Computed values

According to PBEsol, ordered Cs0.2K0.8H (#12) has an ε_∞ (isotropic average) of 2.976 and a mean long-wavelength refractive index of 1.725. According to PBEsol, SrLaPSe (#160) (remark: doubtful) has an ε_∞ (isotropic average) of 9.022 and a mean long-wavelength refractive index of 3.004. At the r2SCAN level, RaCaSeTe (#160) shows an ε_∞ (isotropic average) of 5.323, a mean long-wavelength refractive index of 2.307 and an optical birefringence (extraordinary minus ordinary) of 0.027. At the PBEsol level, ordered Ba0.875Ca0.125O (#187) shows an ε_∞ (isotropic average) of 4.642, a mean long-wavelength refractive index of 2.155 and an optical birefringence (extraordinary minus ordinary) of 0.052. According to PBEsol, CdGa4P4Se (#160) (+0.5% strain applied along the [0001] axis) (remark: doubtful) has an ε_∞ (isotropic average) of 10.44 and a mean long-wavelength refractive index of 3.231. According to PBEsol, Cs4KCuO2Se (#123) (remark: doubtful) has an ε_∞ (isotropic average) of 3.669 and a mean long-wavelength refractive index of 1.915. At the PBEsol level, BaAcO2I (#107) shows an ε_∞ (isotropic average) of 4.415, a mean long-wavelength refractive index of 2.101 and an optical birefringence (extraordinary minus ordinary) of -0.116. At the PBEsol level, BaSrBiSbO6 (#8) shows an ε_∞ (isotropic average) of 5.351 and a mean long-wavelength refractive index of 2.313. At the PBEsol level, Mg2Cd2STe3 (Cm) (-2.4% biaxial strain in the (001) plane) (remark: doubtful) shows an ε_∞ (isotropic average) of 6.659 and a mean long-wavelength refractive index of 2.580. At the r2SCAN+D4 level, rubidium potassium gold antimonide (RbKAuSb) (#11) (at the lattice parameters of RbKAuAs) (remark: doubtful) shows an ε_∞ (isotropic average) of 7.110 and a mean long-wavelength refractive index of 2.666. According to r2SCAN+D4, ordered In0.5Al0.5P (#160) has an ε_∞ (isotropic average) of 8.306 and a mean long-wavelength refractive index of 2.882. In experiments on In0.5Al0.5P (alloy, F-43m), the refractive index is 2.9251 (film, at 1735.21 nm, spectroscopic ellipsometry at 1.735 µm). At the PBEsol level, ordered Cd0.5Zn0.5S0.875Se0.125 (#156) (at the lattice parameters of Mg4Zn4S7Se) (remark: doubtful) shows an ε_∞ (isotropic average) of 6.451 and a mean long-wavelength refractive index of 2.540. At the r2SCAN level, Zn4Se3SF4 (#1) shows an ε_∞ (isotropic average) of 3.724 and a mean long-wavelength refractive index of 1.930. At the PBEsol level, ordered Mg0.25Cd0.75Te0.5S0.5 (#42) (remark: doubtful) shows an ε_∞ (isotropic average) of 6.987 and a mean long-wavelength refractive index of 2.643. At the r2SCAN+D3(BJ)-ATM level, CaNb2O6 (C2/m) (-0.5% biaxial strain in the (001) plane) shows an ε_∞ (isotropic average) of 3.963 and a mean long-wavelength refractive index of 1.991. In experiments on CaNb2O6 (fersmite, Pbcn), the refractive index is 2.07 (at 589 nm, least principal value, natural mineral, about 6 wt% rare-earth oxides and 2 wt% TiO2). At the PBEsol level, silver indium telluride (AgInTe2) (#121) ((110) in-plane biaxial strain of -1%) (remark: doubtful) shows an ε_∞ (isotropic average) of 10.08 and a mean long-wavelength refractive index of 3.175. As measured, unstrained AgInTe2 (I-42d) has an electronic permittivity of 11.9 (298 K). As measured, unstrained AgInTe2 (chalcopyrite, I-42d) has a refractive index of 3.4.